Calculated properties

Pb$_{2}$LuSbO$_{6}$ (Fm$\bar{3}$m, #225) by r2SCAN → mass density 9.51 g/cc, energy relative to the most stable decomposition products 56 meV per atom, E$_{coh}$ 4.98 eV atom⁻¹
K2TiReO6 (Fm-3m) by PBE → mass density 5.60 g/cc, energy relative to the most stable decomposition products 84 meV per atom, E$_{coh}$ 5.52 eV atom⁻¹, D(E$_{F}$) 0.20 per eV per atom
quaternary Heusler MnFeCoGe by r2SCAN → mass density 8.82 g/cc, energy relative to the most stable decomposition products 128 meV per atom, E$_{coh}$ 4.20 eV atom⁻¹, D(E$_{F}$) 0.48 per eV per atom
AgAuS (Fddd) by r2SCAN+rVV10 → mass density 9.10 g/cc, E$_{coh}$ 3.43 eV atom⁻¹ [measured: AgAuS (petrovskaite): density = 9.44 g/cm³ (X-ray density)]
potassium tin bismuth arsenide (K$_{2}$Sn$_{2}$BiAs) (Pca2$_{1}$, #29) by r2SCAN → mass density 4.73 g/cc, energy relative to the most stable decomposition products 7 meV per atom, E$_{coh}$ 2.65 eV atom⁻¹
FeBe intermetallic (P4/mmm, #123) by PBE → mass density 5.85 g/cc, energy relative to the most stable decomposition products 63 meV per atom, E$_{coh}$ 4.47 eV atom⁻¹, D(E$_{F}$) 0.90 per eV per atom
wurtz-stannite Li$_{2}$CdSnS$_{4}$ by r2SCAN → mass density 3.39 g/cc, energy relative to the most stable decomposition products -24 meV per atom, E$_{coh}$ 3.43 eV atom⁻¹
zirconium titanium ruthenium antimonide (Zr$_{2}$TiRu$_{3}$Sb$_{3}$) (I$\bar{4}$m2, #119) by r2SCAN → mass density 8.14 g/cc, E$_{coh}$ 5.35 eV atom⁻¹, D(E$_{F}$) 1.13 per eV per atom
yttrium scandium nitride (YScN$_{2}$) (P4/mmm, #123) by PBEsol → mass density 5.232 g/cc, average nearest-neighbour interatomic distance 2.338 Å, mean bond length at the Sc site for 6-fold coordination 2.342 Å, mean bond length at the Y site for 6-fold coordination 2.342 Å
cesium gadolinium oxide (Cs$_{5}$GdO$_{4}$) (Cm, #8) by r2SCAN → mass density 5.06 g/cc, energy relative to the most stable decomposition products -4 meV per atom, E$_{coh}$ 3.68 eV atom⁻¹
bcc Tl by r2SCAN+rVV10 → mass density 11.69 g/cc, E$_{coh}$ 2.35 eV atom⁻¹, D(E$_{F}$) 0.438 per eV per atom [measured: density = 11.54 g/cm³ (β); Tl (P63/mmc): cohesive energy = 182.2 kJ/mol (sublimation enthalpy to atoms)]
Sr (Im-3m) by r2SCAN → mass density 2.61 g/cc, energy relative to the most stable decomposition products 18 meV per atom [measured: density = 2.52 g/cm³ (γ, bcc, high-temperature phase, actual measurement temperature unclear)]
HgIn$_{2}$GeTe$_{4}$ (I$\bar{4}$2m, #121) by r2SCAN+rVV10 → mass density 6.96 g/cc, E$_{coh}$ 2.66 eV atom⁻¹, D(E$_{F}$) 0.146 per eV per atom
Ag$_{5}$Sn intermetallic (R32, #155) by r2SCAN → mass density 9.98 g/cc, energy relative to the most stable decomposition products 15 meV per atom, E$_{coh}$ 2.92 eV atom⁻¹, D(E$_{F}$) 0.28 per eV per atom
cesium mercury fluoride (CsHgF) (P4/nmm, #129) by r2SCAN+rVV10 → mass density 6.97 g/cc, E$_{coh}$ 2.66 eV atom⁻¹
LuAlCO (P3m1, #156) by r2SCAN → mass density 7.51 g/cc, energy relative to the most stable decomposition products 6 meV per atom, E$_{coh}$ 6.47 eV atom⁻¹
Ba$_{2}$CuO$_{2}$I$_{2}$ (I4/mmm, #139) by r2SCAN → mass density 5.61 g/cc, energy relative to the most stable decomposition products 69 meV per atom, E$_{coh}$ 4.23 eV atom⁻¹
Cs$_{3}$As$_{5}$O$_{9}$ (P31m, #157) by r2SCAN+rVV10 → mass density 4.12 g/cc, energy relative to the most stable decomposition products -12 meV per atom, E$_{coh}$ 4.12 eV atom⁻¹
Na$_{3}$BN$_{2}$ (P2$_{1}$/c, #14) by r2SCAN → mass density 2.19 g/cc, energy relative to the most stable decomposition products -150 meV per atom, E$_{coh}$ 3.81 eV atom⁻¹ [measured: density = 2.1 g/cm³ (monoclinic)]
Cs$_{2}$PbBrF$_{5}$ (Cm, #8) by r2SCAN+rVV10 → mass density 5.02 g/cc, energy relative to the most stable decomposition products 64 meV per atom, E$_{coh}$ 3.59 eV atom⁻¹
BaIr$_{2}$Al$_{9}$ intermetallic (P6/mmm, #191) by r2SCAN → mass density 5.45 g/cc, energy relative to the most stable decomposition products -33 meV per atom, E$_{coh}$ 4.68 eV atom⁻¹, D(E$_{F}$) 0.13 per eV per atom
Tl2IBr (Pmma) by r2SCAN+rVV10 → mass density 7.18 g/cc, energy relative to the most stable decomposition products 19 meV per atom, E$_{coh}$ 2.73 eV atom⁻¹
β-CrPO4 (Cmcm) by r2SCAN+U → mass density 3.93 g/cc
Li$_{2}$HgGeTe$_{4}$ (I$\bar{4}$, #82) by r2SCAN+rVV10 → mass density 5.33 g/cc, energy relative to the most stable decomposition products 15 meV per atom, E$_{coh}$ 2.75 eV atom⁻¹
rubidium niobium oxide (RbNbO$_{3}$) (P4mm, #99) by r2SCAN+rVV10 → mass density 5.54 g/cc, energy relative to the most stable decomposition products -56 meV per atom, E$_{coh}$ 5.99 eV atom⁻¹
ThCuGa intermetallic (P6$_{3}$mc, #186) by r2SCAN → mass density 9.66 g/cc, E$_{coh}$ 4.70 eV atom⁻¹, D(E$_{F}$) 0.208 per eV per atom
ordered Ta$_{0.5}$Nb$_{0.5}$N (P4/mmm, #123) by r2SCAN → mass density 11.74 g/cc, average nearest-neighbour interatomic distance 2.198 Å, lattice parameter along the a axis 3.116 Å, cell parameter along the c axis 4.397 Å, average distance from the N site to its 6 nearest neighbors 2.202 Å
potassium bismuth sulfide (KBiS$_{2}$) (R$\bar{3}$m, #166) by PBEsol → mass density 4.872 g/cc, average nearest-neighbour interatomic distance 2.916 Å, lattice parameter along the a axis 4.090 Å, cell parameter along the c axis 22.03 Å, average distance from the K site to its 6 nearest neighbors 3.164 Å [measured: a = 4.13, c = 22.095 Å (293 K, synchrotron powder diffraction)]
barium iron aluminum hydride (Ba$_{2}$Fe$_{2}$Al$_{2}$H$_{13}$) (P3m1, #156) by r2SCAN → mass density 4.10 g/cc, energy relative to the most stable decomposition products 18 meV per atom, E$_{coh}$ 2.99 eV atom⁻¹
ytterbium rhenium boride (YbReB$_{4}$) (Cmmm, #65) by r2SCAN → mass density 11.01 g/cc, energy relative to the most stable decomposition products 7 meV per atom, E$_{coh}$ 6.32 eV atom⁻¹, D(E$_{F}$) 0.42 per eV per atom
K$_{2}$(NO$_{2}$)I (Cm, #8) by r2SCAN → mass density 2.58 g/cc, energy relative to the most stable decomposition products 16 meV per atom, E$_{coh}$ 3.44 eV atom⁻¹
lithium ytterbium antimonide (LiYbSb) (P$\bar{6}$2m, #189) by r2SCAN → mass density 6.91 g/cc, energy relative to the most stable decomposition products -68 meV per atom, E$_{coh}$ 3.11 eV atom⁻¹, D(E$_{F}$) 0.18 per eV per atom